Computed values

## Cu3FeS4 (copper iron sulfide) (I-42m, no. 121)
r²SCAN results
states at the Fermi level per eV per atom of its element (Cu 3d): 0.47
states at the Fermi level per eV per atom of its element (Fe 3d): 0.16
states at the Fermi level per eV per atom of its element (S 3p): 0.51

## MgTi2O2(PO4)2 (Fdd2, no. 43)
HSE06 results
theoretical least direct gap: 4.68 eV
theoretical band gap with spin-orbit coupling: 4.67 eV
experiment: MgTi2O2(PO4)2 (P21/c): band gap 3.37 eV (powder, diffuse reflectance)

## Ga37As34 (gallium arsenide) (P3, no. 143), (10-10) slab
r²SCAN results
remark: on the second side of (10−10), next to As and Ga
energy of H2's fragments side by side in r2SCAN: -0.62 eV

## β-GeSe2 (P21/c), interstitial Ge, in the growth that favours it most
r2SCAN+rVV10 with HSE06 band edges results
remark: further charges may be stable
formation energy with Fermi level in mid gap: 1.39 eV

## intermetallic NdMg3Pt2 (P6/mmm, no. 191)
r²SCAN results
density: 8.33 g/cm³
energy above competing phases: 95 meV/atom
states at Fermi level: 0.39 per eV per atom

## RbNa2NpO5 (rubidium sodium neptunium oxide) (Immm, no. 71)
r²SCAN results
energy above hull: 35 meV/atom
cohesive energy: 4.77 eV/atom
density: 5.21 g/cm³
formation energy with spin-orbit coupling: -2.422 eV/atom

## BaPdAs (barium palladium arsenide) (I41md, no. 109)
r2SCAN+rVV10 results
interband ε2 (3 eV): 5.3
interband ε2 (5 eV): 5.9

## KYHgSe3 (Cmcm)
r2SCAN+rVV10 results
field gradient Vzz (K): 0.118 ×10²¹ V/m²
field gradient's asymmetry (K): 0.85
quadrupole coupling size (K): 0.171 MHz
highest NQR line (K): 0.095 MHz
field gradient Vzz (Y): 4.73 ×10²¹ V/m²
field gradient's asymmetry (Y): 0.08

## ordered CdSn0.5Ge0.5P2 (I-4, no. 82), Al incorporated on the Sn sublattice
r2SCAN with HSE06 band edges results
transition level above valence band (0/-1): 0.03 eV
transition level below conduction band (0/-1): 1.37 eV

## CsAuPuTe3 (cesium gold plutonium telluride) (P21/m, no. 11)
r2SCAN+rVV10 results
theoretical band gap: 0.23 eV

## intermetallic La2MgGa4Al3 (P-4m2, no. 115)
r²SCAN results
theoretical band gap: 0.00 eV

## Ti4Nb2N7 (titanium niobium nitride) (P-3m1, no. 164)
r²SCAN results
bulk modulus: 298 GPa

## NiSb2O6 (nickel antimonate) (P321, no. 150)
r2SCAN+U shifted to the HSE06 gap results
refractive index at 589 nm (across c): 2.17
refractive index at 589 nm (along c): 2.12

## SiSn (I-4), -0.8% biaxial strain in the (001) plane
LDA results
hole mass (harmonic mean over directions): 0.097 m_e

## zinc-blende aluminum arsenide
PBEsol, with HSE06's band energies results
momentum relaxation time of holes: 67 fs
hole mobility from full matrix elements, along the best axis: 210 cm²/(V s)
size of the Seebeck coefficient with 10¹⁸ holes per cm³, by that model: 420 μV/K
holes' density-of-states mass on HSE06's bands: 0.91 mₑ
weighted electron mobility, the mobility times the density-of-states mass to the power 3/2: 320 cm²/(V s)
weighted hole mobility, the mobility times the density-of-states mass to the power 3/2: 180 cm²/(V s)

## Nb2FeB2 (niobium iron boride) (P4/mbm, no. 127)
r²SCAN results
elastic constant (C11): 416 GPa
elastic constant (C12): 137 GPa
elastic constant (C13): 176 GPa
elastic constant (C33): 421 GPa
elastic constant (C44): 218 GPa
elastic constant (C66): 185 GPa

## ordered LaPd2In0.5Al1.5 (C222, no. 21)
r²SCAN results
lattice constant a: 6.296 Å
lattice constant b: 6.421 Å
lattice constant c: 10.13 Å

## Cu2CdPbS2Te2 (Fmm2, no. 42), external pressure of 2 GPa
PBEsol results
lowest optical phonon at the zone centre (negative if imaginary): 42.09 cm⁻¹

## Al substituting for Ge at the interface between GaAs and the Ge(001) substrate, incorporated dose: 1.55x10^14 at/cm2
r²SCAN results
energy relative to the main interface site (in place of Ge, in the interior of Ge): 0.70 eV
energy relative to the main interface site (in place of Ge, in the seventh atomic layer of Ge): 0.72 eV
energy relative to the main interface site (in place of Ge, in the third atomic layer of Ge): 0.71 eV
energy relative to the main interface site (in place of Ge, in the second atomic layer of Ge): 0.89 eV
energy relative to the main interface site (in place of Ge, in the first atomic layer of Ge): 0.00 eV

## CV2 (P-3m1, no. 164), uniaxial [11-20] strain of +1.2%
r²SCAN results
remark: without LO-TO splitting
highest zone-center phonon frequency: 720 cm⁻¹

## α-PbO2-type magnesium fluoride
r²SCAN results
formation energy: -3.83 eV per atom
experiment: MgF2 (P42/mnm): formation enthalpy -1127.7 kJ/mol (298 K)

## ZrGa2 on diamond(001)
r²SCAN results
interface energy: 4.04 J/m²

## MgGa2SnO6 (magnesium gallium tin oxide) (R3, no. 146), negative charge carriers (e⁻)
HSE06+SOC results
Seebeck coefficient at 600 K (doping 1e+18 per cm³): -419 μV/K
Seebeck coefficient at 600 K (doping 1e+19 per cm³): -227 μV/K
Seebeck coefficient at 600 K (doping 1e+20 per cm³): -78 μV/K

## C9H6CrO3 (P21/m), O vacancy, site 4f at 0.43 0.06 0.28
r2SCAN+rVV10 with HSE06 band edges results
transition level above valence band (0/-1): 3.72 eV
transition level below conduction band (0/-1): 0.45 eV

## Sc6Mg2C (Fm-3m)
r²SCAN results
nearest neighbours (Sc–C): 2.25 Å
nearest neighbours (Sc–Mg): 3.27 Å

## kyanite (Al2SiO5), Bi incorporated on the Si sublattice (site 1 of 2), sublattice concentration 1/4
PBEsol results
net spin moment of the cell: 1 μB
largest spin moment on one atom: 0.222 μB

## KNa2PbF8 (potassium sodium lead fluoride) (P2/m, no. 10)
r²SCAN results
electrons per atom (filled shells, K 3p): 6.0
band centre from the valence band top (filled shells, K 3p): -9.14 eV
electrons per atom (filled shells, Pb 6s): 0.8
band centre from the valence band top (filled shells, Pb 6s): -5.69 eV
electrons per atom (filled shells, Pb 6p): 0.7
band centre from the valence band top (filled shells, Pb 6p): -2.52 eV

## Hf2NiGe2 (hafnium nickel germanide) (C2/m, no. 12)
r²SCAN results
formation energy: -0.73 eV per atom

## FePS (P21/c, no. 14)
r²SCAN results
gap slope with pressure: 9.3 meV/GPa
theoretical gap slope with log volume: -1.57 eV
theoretical least direct gap slope with log volume: -2.37 eV
hydrostatic bulk modulus: 169 GPa

## intermetallic Mg5HfPt6 (Cmmm, no. 65)
r²SCAN results
elastic constant (C44): 88.8 GPa
elastic constant (C55): 83.2 GPa
elastic constant (C66): 73.6 GPa

## LuAlSi2O7 (C2, no. 5)
PBE0 results
theoretical smallest direct gap: 7.487 eV

## SrCuAuP (strontium copper gold phosphide) (P4/nmm, no. 129)
r²SCAN results
unscreened plasma energy of free electrons: 4.49 eV
least unscreened plasma energy over polarisations: 1.58 eV
lowest plasmon: 6.99 eV
plasmonic quality −ε1/ε2 at 633 nm: 0.14
sunlight absorbed by an opaque piece: 48 %
daylight through a 10 nm film: 52 %